First-principles data

Within r2SCAN, Ag2MnSnTe4 in I-42m, no. 121 is found to have a mean atomic volume of 33.0 Å3/atom.
In experiments on Zr2Cu (I4/mmm), the formation enthalpy is -33 kJ/mol (by calorimetry). Zr2Cu in I4/mcm, no. 140 was studied in r2SCAN, where its formation energy from the elements equals -0.11 eV atom⁻¹.
As measured, SiC (F-43m) has a hole mass of 0.45 m_e (3C). Within LDA, 3C-SiC is found to have an orientationally averaged effective hole mass (harmonic average) of 0.507 m₀.
Within r2SCAN+rVV10, KBeBO3 in C2/m, no. 12 is found to have a mass density of 2.51 g/cm³, an energy above the convex hull of competing phases of 39 meV atom⁻¹ and an atomization energy per atom of 5.91 eV atom⁻¹.
Na2IF in P4/mmm, no. 123 was studied in PET-OMAD-S (machine-learned potential), where its mean atomic volume equals 25.3 Å3/atom.
TaVC2 in I4_1/amd, no. 141 was studied in r2SCAN, where its mass density equals 10.38 g/cm³, its energy above the convex hull of competing phases equals 66 meV atom⁻¹, its atomization energy per atom equals 7.54 eV atom⁻¹ and its N(EF) equals 0.40 per eV per atom.
Within r2SCAN+rVV10, BaCaAs2O7 in C2 is found to have a calculated band gap of 4.30 eV.
Within PBEsol, GeC in R-3m, no. 166 (-2.4% biaxial strain in the (0001) plane) is found to have a θD^el of 679.3 K.